First-principles data

YCuTeS (space group R-3m) by r2SCAN -> calculated E_g^dir (with SOC) 1.41 eV
Ni3Mg (space group #115) by optB88-vdW -> density of electronic states g(E) within roughly 0.4 eV on either side of the Fermi level 1.138 states/eV per atom
rock-salt HfN (space group Fm-3m) by r2SCAN -> average Hf vibrational frequency ω_av 134 cm⁻¹, average N vibrational frequency ω_av 493 cm⁻¹
pyrite-type palladium diarsenide by r2SCAN+rVV10 -> ρ_calc 7.86 g/cm^3, formation energy ΔE_cp relative to the most competing phases -111 meV per atom, cohesive energy per atom 3.88 eV atom⁻¹, total density of states (TDOS) at E_F 0.14 per eV per atom [observed: density = 7.94 g/cm³ (pyrite, 298 K)]
magnesium chromite (131) surface (space group #63), outermost layer a half-occupied layer of O, subsurface a half-occupied layer of MgO, a half-occupied layer of Cr2O, a half-occupied layer of MgO, a half-occupied layer of O and O by r2SCAN+U -> vertical relaxation of surface oxygen (negative towards the centre of the slab) 0.06 Å
Ca2Rh12Ge7 (space group P-6) by r2SCAN -> elastic stiffness C11 253 GPa, elastic stiffness C12 144 GPa, elastic stiffness C13 139 GPa, elastic stiffness C33 234 GPa, elastic stiffness C44 88.8 GPa
Y4LaS5 (space group #71) by r2SCAN -> principal component of the electric field gradient at the lanthanum site -6.79 ×10²¹ V/m², quadrupole asymmetry parameter for lanthanum 0.45, absolute value of eQV_zz/h at the lanthanum nucleus 33.8 MHz, highest nuclear quadrupole resonance frequency of lanthanum 7.10 MHz
Y4Te3Se4 (space group C2/m) by r2SCAN+rVV10 -> G 25.8 GPa, Young's modulus (Y) 66.3 GPa, Poisson ratio (ν) 0.28, ρ_calc 5.38 g/cm^3, bulk modulus B 50.7 GPa, A^U 0.47
Hf4O4TeS3 (space group I4mm) by rev-vdW-DF2 -> formation energy per atom -2.6 eV atom⁻¹
W3CsBr3Cl4 (space group #163) by HSE06 -> calculated energy gap 4.2 eV
In4PtSc (space group #63) by r2SCAN -> Sc 3d projected DOS at the Fermi level (states/eV per Sc atom) 0.59, Pt 5d projected DOS at the Fermi level (states/eV per Pt atom) 0.10, In 5s projected DOS at the Fermi level (states/eV per In atom) 0.031, In 5p projected DOS at the Fermi level (states/eV per In atom) 0.16
AgSn3Se6 (space group R3) by r2SCAN+rVV10 -> DOS at the Fermi level (SOC included) 0.54 per eV per atom
Cs4Sr4AsPBi2 (space group #107) by PBEsol -> incompressibility 17 GPa
CeCoGe (space group P4/nmm) by PBEsol -> mean atomic volume 18 Å³/atom [observed: volume = 19.90 Å³/atom (diffraction)]
ZrBaGe2O7 (space group #5), at 300 K by r2SCAN -> single-grain lattice thermal conductivity κ_l (a axis, 100 nm grain) 3.1 W/m-K, intragranular κ_lat along the b axis (grain size 100 nm) 2.1 W/m-K, c-axis lattice thermal conductivity of a single 100 nm grain 3.4 W/m-K
TaSeS (space group #164) by r2SCAN+rVV10 -> layer exfoliation energy 22.4 meV/Å², E_exfoliation 74 meV per atom, exfoliation energy relative to a lower-energy bulk stacking 23.0 meV/Å², single-layer electronic density of states at the Fermi energy 0.52 per eV per atom, vacuum potential jump across the isolated layer 0.22 eV
GaTeI (space group #31) by r2SCAN+rVV10 shifted to the HSE06 gap -> calculated onset–gap separation (E_onset − E_gap) 0.31 eV, energy at which direct absorption first reaches 10 per micrometre 2.95 eV, α_dir(589 nm) 0.00 per μm, ideal solar cell efficiency η (thickness L = 0.5 μm, direct absorption) 9.5 %
Er5Mo2O12 (space group C2) by r2SCAN+U -> elastic stiffness C11 314 GPa, elastic stiffness C12 105 GPa, elastic stiffness C13 132 GPa, elastic stiffness C22 273 GPa, elastic stiffness C23 108 GPa, elastic stiffness C33 302 GPa
BaMnSe3 (space group C2/c) by r2SCAN+rVV10 -> energy above the ground-state hull 26 meV per atom, cohesive energy per atom 4.11 eV atom⁻¹, ρ_calc 5.67 g/cm^3
amorphous HfO2, titanium-on-hafnium substitution, mean over sites by HSE06 (remark: this method missed its lab check; a learned potential made the glass) -> +1 → 0 charge transition level above the valence band top, atoms fixed in the relaxed structure of charge state +1 2.53 eV, E_c − E_vert(+1→0) 3.12 eV, 0 → -1 charge transition level above the valence band top, atoms fixed in the relaxed structure of charge state 0 4.95 eV, E_c − E_vert(0→-1) 0.66 eV, -1 → 0 charge transition level above the valence band top, atoms fixed in the relaxed structure of charge state -1 2.72 eV, E_c − E_vert(-1→0) 2.89 eV
B6As5Sb (space group Pm) by PBEsol -> lowest Γ-point phonon frequency excluding acoustic modes (imaginary reported as negative) 103.1 cm⁻¹
La6CoRh (space group R-3) by r2SCAN -> bare intraband plasma frequency ħω_p 2.49 eV, lowest-energy plasmon 9.85 eV, −ε_1/ε_2 at 633 nm 0.31, solar absorptance of an opaque sample 39 %, luminous transmittance of a 10 nm thick film 25 %, hyperbolic bandwidth 0.00 eV
ScU3Sb5 (space group #193) by r2SCAN+rVV10 -> ħω_p 2.55 eV, v_F,rms 3.29 ×10⁵ m/s, ρ·λ 33.9 ×10⁻¹⁶ Ω m², minimum plasma frequency 1.54 eV, highest plasma frequency ω_p in any direction 3.85 eV, ρ × λ (best axis) 17.2 ×10⁻¹⁶ Ω m²
P63/mmc Ta2GaC(0001) on Fd-3m LiZn(111) by r2SCAN+rVV10 -> interface separation energy 2.67 J/m^2, minimum atom–atom distance between film and substrate 2.72 Å, contact potential difference (CPD) 2.03 eV